TlNiP3O9 (R3, rhombohedral) by r2SCAN+U -> effective density of valence states at 300 K 9.6e+20 per cm³, distance to the next valence band of its spin 0.05 eV, distance to the valence top of the other spin 0.00 eV
Rb2Zn2O3 (P2_1/c, monoclinic) by r2SCAN (remark: without LO-TO splitting) -> top optical phonon 568 cm⁻¹
Mg2Zn3SeS4 (I-4m2, tetragonal), zinc vacancy, 2a site at x = 0, y = 0, z = 0, growth conditions giving the lowest defect formation energy by r2SCAN with HSE06 band edges (remark: further charges may be stable) -> formation energy with Fermi level at valence band top (charge +4) 1.32 eV, formation energy with Fermi level at valence band top (charge +3) 1.42 eV, formation energy with Fermi level at valence band top (charge +2) 1.35 eV, formation energy with Fermi level at valence band top (charge 0) 2.90 eV, formation energy with Fermi level at valence band top (charge -1) 3.75 eV, formation energy with Fermi level at valence band top (charge -2) 5.31 eV
GaAs(001) with a Hf2Au overlayer by r2SCAN -> interface energy 0.49 J/m²
GeZr2O6 (Cm, monoclinic) by r2SCAN -> lowest optical phonon at the zone centre (negative if imaginary) 112.1 cm⁻¹, mean electronic relative permittivity 4.303, long-wavelength refractive index (mean over directions) 2.074
ilmenite CdTiO3 (R-3), at 600 K by r2SCAN -> cubic forces at classical thermal displacements percent of harmonic 22, four phonon percent of heat carrying phonons scattering 14, tunnelling percent of conductivity 21
Sr3Fe2O4Cl2 (I4/mmm, tetragonal) by PBEsol -> bulk modulus 69 GPa
Ca2MgZn2 (C2/c, monoclinic) by r2SCAN -> plasma frequency 3.98 eV, rms Fermi velocity 4.91 ×10⁵ m/s, resistivity times mean free path 16.8 ×10⁻¹⁶ Ω m², lowest plasma frequency 3.29 eV, highest plasma frequency 4.54 eV, resistivity times mean free path along best axis 14.3 ×10⁻¹⁶ Ω m²
C15H10N2S (P-1, triclinic) by r2SCAN+rVV10 -> energy above hull 227 meV/atom, cohesive energy 5.36 eV/atom, density 1.44 g/cm³
YPt5Sb (P4/mmm, tetragonal) by r2SCAN -> plasma energy (a) 2.5 eV, plasma energy (c) 3.3 eV
Mn5Si (P4/mmm, tetragonal) by r2SCAN -> field gradient Vzz (Si) -3.24 ×10²¹ V/m², field gradient's asymmetry (Si) 0.00
C10H6CuN4O4 (P21/c) by HSE06 -> sizes of the largest moments within atomic spheres (Cu) 0.73 μB
Mn3AlC (Pm-3m), (111) surface, ending in Mn3Al over C by r2SCAN -> work function 4.38 eV
SrIn2Se4 (I422, tetragonal) by r2SCAN+rVV10 -> electron density of states mass 0.49 m_e, effective density of conduction states at 300 K 8.5e+18 per cm³, distance to the next conduction band 1.39 eV, hole mass 0.86 m_e, hole density of states mass 2.4 m_e, effective density of valence states at 300 K 9.1e+19 per cm³
Pd9CuSn2 (P4/mmm, tetragonal) by r2SCAN -> theoretical band gap 0.00 eV
NbMoSi (Pnma, orthorhombic) by r2SCAN -> mean interband ε2 from 800 to 2500 nm 42
NaAg2ZnF6 (P21/c) by r2SCAN -> magnetisation 0.090 T, spin polarisation at Fermi level -100 %
IGZO (InGaZnO4) (P2/m, monoclinic), pair made of a zinc vacancy and an interstitial hydrogen atom, ordered alloy by HSE06 (remark: the host may rearrange around v_Zn–H_i(+1)) -> net spin moment (charge +1) 0 μB
SrAg2NiF6 (P21/c) by r2SCAN+U -> energy above hull 62 meV/atom, density 5.48 g/cm³
Zn2(SeO3)Cl2 (P2_1/c, monoclinic) by HSE06 -> theoretical least direct gap 5.67 eV, theoretical band gap with spin-orbit coupling 5.66 eV
ZnGaAsS (R3m, rhombohedral), nitrogen on the sulfur site by HSE06 -> transition level above valence band (0/-1) 0.04 eV, transition level below conduction band (0/-1) 1.87 eV
Sc4ZrP5 (P63/mmc) by PBEsol -> logarithmic mean energy of the phonons that couple 22.6 meV, London penetration depth without defects 103 nm, coherence length without defects 259 nm, spread of the superconducting gap over the Fermi surface 113 %, product of λ and the phonons' mean square energy 344 meV²
Y2BiSbO8 (Cmmm, orthorhombic) by SevenNet-0 (machine-learned potential) -> shear modulus (Hill average) 59.02 GPa, Young's modulus (Hill average) 154.6 GPa, Poisson's ratio (Hill average) 0.309, longitudinal speed of sound in a polycrystal 5.910 km/s, transverse speed of sound in a polycrystal 3.104 km/s, elastic Debye temperature 425.0 K
ScAsS(101) surface (P4/nmm, tetragonal) by r2SCAN -> work function 5.20 eV
YBiPdSe3 (Cmcm) by r2SCAN+rVV10 -> volume 24.4 Å³ per atom
Ni3SiP (Pmc2_1, orthorhombic) by r2SCAN -> states at the Fermi level 0.39 per eV per atom
CaLuSeS (R3m) by PET-MAD-S 1.6 (machine-learned potential) (remark: without LO-TO splitting) -> top optical phonon 268 cm⁻¹
CaSiO3 (P21/c) by r2SCAN -> theoretical least direct gap 5.72 eV
SrCa2O3 (P-3m1, trigonal), calcium vacancy by HSE06 (remark: further charges may be stable) -> transition level above valence band (+1/-1) 0.53 eV, transition level below conduction band (+1/-1) 4.48 eV, transition level above valence band (-1/-2) 0.91 eV, transition level below conduction band (-1/-2) 4.09 eV
C11H7N (P2_1, monoclinic) by r2SCAN+rVV10 -> volume 9.8 Å³ per atom [experimental value: volume 10.20 Å³/atom (100 K, diffraction)]
Bi2MgO6 (P42/mnm), Mg vacancy, in equilibrium with the phases into which the crystal would decompose by r2SCAN with HSE06 band edges (remark: further charges may be stable) -> formation energy with Fermi level at valence band top (charge +2) 2.23 eV, formation energy with Fermi level at valence band top (charge +1) 3.16 eV
NiIr (R-3m) by r2SCAN -> sizes of spin moments (with spin-orbit coupling, Ni) 0.82 μB, sizes of spin moments (with spin-orbit coupling, Ir) 0.17 μB